Calculated properties

| Formula | Symmetry | System | Theory | V/N [A^3/atom] | measured |
|---|---|---|---|---|---|
| LaGeN2F | Cmcm | - | vdW-DF-C09 | 15.4 | - |
| TaWIrRh5 | Amm2 | - | PET-OMat-S (machine-learned potential) | 14.6 | - |
| Cu8GeTeS5 | Pmn2_1 | - | r2SCAN | 16.7 | - |
| Ba2Cu5F14 | C2/c | - | r²SCAN+U | 13.2 | volume 13.23 Å³/atom (diffraction) |
| GeBr4 | I-42m | at 6 GPa | PBEsol+D3 | 24.6 | GeBr4 (P21/c) at ambient pressure: volume 34.68 Å³/atom (93 K, diffraction) |
| NiIrSi | Pnma | - | r2SCAN | 12.2 | - |
| rock-salt HfN | Fm-3m | - | optB86b-vdW | 11.5 | volume 11.53 Å³/atom (diffraction) |
| Ba3Sr3PuO8 | R-3m | - | r2SCAN | 19.7 | - |
| Li2Sr2Sn3 | Cmcm | - | r2SCAN | 28.3 | - |
| K2BaS12O12 | P2/c | - | r2SCAN | 20.3 | volume 19.64 Å³/atom (diffraction) |
| MgZnO2 | P3m1 | - | PBEsol | 11.9 | - |
| ScAlCO | P6_3mc | - | PBEsol | 11.5 | ScAlCO (R-3m): volume 11.55 Å³/atom (293 K, diffraction) |
| InAl3Ga3P4Sb3 | Cm | +1.5% biaxial strain parallel to (001) | r2SCAN | 24.9 | - |
| LaIr3P2 | C2/m | - | r2SCAN | 16.5 | - |
| AuF2 | Immm | - | r²SCAN+rVV10 | 15.4 | - |
| V5NiIr4 | P4/mmm | - | r2SCAN | 13.4 | - |
| V4Mo3O19 | P2_1/m | - | r²SCAN+rVV10 | 12.4 | - |
| Y2PtCu | Amm2 | - | PET-OMAD-S (machine-learned potential) | 21.2 | - |
| Cs2PtCl2Br2 | Pmm2 | -3% biaxial strain parallel to (001) | PET-OMAD-S (machine-learned potential) | 36.6 | - |
| RuPdNi2 | P4/mmm | - | LDA | 11.9 | - |
| PdIn | R-3m | - | HSE06 | 17.5 | - |
| Fr2AuO2 | I4/mmm | - | r²SCAN+rVV10 | 28.1 | - |
| Mn2Ga2Sn | C2/m | - | r2SCAN | 17.9 | - |
| (CrxNb1−x)2GaC (x = 0.75) | P6_3/mmc | substitutionally disordered alloy | r2SCAN | 12.6 | - |
| γ'-MoC | - | - | HSEsol | 10.1 | - |
| Na2PbCdCl6 | R3 | - | PBEsol | 26.2 | - |
| Y9In3N2 | P-3m1 | - | r2SCAN | 24.4 | - |
| 2H-GaCuO2 | - | - | r2SCAN | 11.0 | GaCuO2 (R-3m): volume 11.32 Å³/atom (diffraction) |
| InTeCl | P2_1/c | - | r²SCAN+rVV10 | 30.9 | - |
| In3Se2S2 | C2/m | - | r2SCAN | 24.0 | - |
| In2SbPS6 | Pmn21 | - | PET-OMAD-S (machine-learned potential) | 23.0 | - |
| Li2InAlTe4 | I-4 | - | HSE06+D3 | 29.4 | - |